Computed values

r2SCAN+rVV10 gives Cs1 I3 Ti1 (P6₃/mmc) a maximum atomic magnetic moment μ_max of 1.55 μB, a magnetization of 0.00 T and a FM stabilisation energy against the most favourable competing order of -130 meV per magnetic atom.

r2SCAN+U gives Li5 O30 Te7 V3 (P1) (remark: the magnetic order is undecided) a maximum atomic magnetic moment μ_max of 0.78 μB, a magnetization of 0.00 T and a FM stabilisation energy against the most favourable competing order of 0.0 meV per magnetic atom.

r2SCAN meta-GGA predicts that Cu1 Li1 Mn1 Se2 (Fdd2) has a maximum atomic magnetic moment μ_max of 4.18 μB, a magnetization of 0.00 T and a FM stabilisation energy against the most favourable competing order of -98 meV per magnetic atom.

r2SCAN+U+rVV10 gives orthorhombic perovskite LaMnO₃ a maximum atomic magnetic moment μ_max of 3.49 μB, a magnetization of 0.78 T, an abs(P(E_F)) of 100 % and a FM stabilisation energy against the most favourable competing order of 32 meV per magnetic atom. As measured, it has an ordered moment of 3.7 μB (orthorhombic, for Mn, 4.2 K).

DFT (PBE) predicts that Ga4 Sc3 V2 (P6₃/mcm) has a maximum atomic magnetic moment μ_max of 1.86 μB, a magnetization of 0.00 T, an abs(P(E_F)) of 0.0 % and a FM stabilisation energy against the most favourable competing order of -128 meV per magnetic atom.

r2SCAN+U gives Cl6 K2 Mn1 Pd1 (P2₁/c) a maximum atomic magnetic moment μ_max of 4.44 μB, a magnetization of 0.00 T and a FM stabilisation energy against the most favourable competing order of -93 meV per magnetic atom.

r2SCAN meta-GGA predicts that Cr1 La1 Se3 (Pnma) has a maximum atomic magnetic moment μ_max of 2.93 μB, a magnetization of 0.30 T and a FM stabilisation energy against the most favourable competing order of 8 meV per magnetic atom.

r2SCAN+rVV10 predicts that Cs2VAs2 (Ibam) (remark: the magnetic order is undecided) has a maximum atomic magnetic moment μ_max of 1.33 μB, a magnetization of 0.00 T and a FM stabilisation energy against the most favourable competing order of -1 meV per magnetic atom.

r2SCAN meta-GGA gives CsAg2F5 (Cmmm) a maximum atomic magnetic moment μ_max of 0.39 μB, a magnetization of 0.00 T and a FM stabilisation energy against the most favourable competing order of -50 meV per magnetic atom.

r2SCAN meta-GGA gives Al11 Gd3 (Immm) a maximum atomic magnetic moment μ_max of 7.16 μB, a magnetization of 0.00 T, an abs(P(E_F)) of 0.0 % and a FM stabilisation energy against the most favourable competing order of -5 meV per magnetic atom.

r2SCAN meta-GGA gives m-LiMnO₂ a maximum atomic magnetic moment μ_max of 3.19 μB, a magnetization of 0.00 T and a FM stabilisation energy against the most favourable competing order of -86 meV per magnetic atom. In experiments on LiMnO2 (Pmmn), the ordered moment is 3.69 μB (for Mn, 11 K, neutron powder diffraction).

r2SCAN meta-GGA predicts that Co3 Fe1 H4 O8 (Cm) has a maximum atomic magnetic moment μ_max of 3.76 μB, a magnetization of 0.50 T and a FM stabilisation energy against the most favourable competing order of 20 meV per magnetic atom.

r2SCAN+U gives Co1 Ni3 O4 (Cmmm) a maximum atomic magnetic moment μ_max of 2.58 μB, a magnetization of 0.16 T and a FM stabilisation energy against the most favourable competing order of -98 meV per magnetic atom.

r2SCAN meta-GGA predicts that Co1 Na2 O4 Ti1 (Imma) has a maximum atomic magnetic moment μ_max of 2.54 μB, a magnetization of 0.00 T and a FM stabilisation energy against the most favourable competing order of -12 meV per magnetic atom.

r2SCAN meta-GGA predicts that Co1 Ni4 Si1 (Amm2) has a maximum atomic magnetic moment μ_max of 1.69 μB, a magnetization of 0.58 T, an abs(P(E_F)) of 46 % and a FM stabilisation energy against the most favourable competing order of 22.7 meV per magnetic atom.

r2SCAN+U predicts that double perovskite Y₂NiRuO₆ has a maximum atomic magnetic moment μ_max of 1.64 μB, a magnetization of 0.00 T and a FM stabilisation energy against the most favourable competing order of -34 meV per magnetic atom.